First-principles data

| formula | symmetry | method | remark | bulk modulus [GPa] | expt. |
|---|---|---|---|---|---|
| triclinic C12H2AgBr2N4 | P-1 | r2SCAN+rVV10 | - | 20 | - |
| CdPbP2 | I-42d | PET-OMat-S (machine-learned potential) | - | 48 | - |
| monoclinic zirconia (ZrO2) | C2/m | DFT-r2SCAN | - | 171 | ZrO2 (P21/c): bulk modulus 187 GPa (single crystal, average of single-crystal elastic constants from Brillouin scattering) |
| rhombohedral SnSrLa2O6 | R-3 | DFT (LDA) | - | 104 | - |
| tetragonal CdNa3H5 | I4/mcm | DFT-PBEsol | - | 23 | - |
| orthorhombic ZnCd2Se3 | Imm2 | r2SCAN+rVV10 | - | 58 | - |
| monoclinic AuGe2 | C2/c | DFT-r2SCAN | - | 70 | - |
| monoclinic C16H12N2O5Zn | P2_1 | r2SCAN+rVV10 | - | 14 | - |
| rhombohedral Ni8MnMg3 | R3m | DFT-r2SCAN | - | 143 | - |
| orthorhombic In4AuRhSr2 | Amm2 | DFT-r2SCAN | - | 53 | - |
| tetragonal Al3Ga2Ti | P-4m2 | SevenNet-0 (machine-learned potential) | doubtful: the cell is unstable against strain in DFT | 79 | - |
| trigonal Ag2LaSrGe2 | P-3m1 | DFT-r2SCAN | - | 60 | - |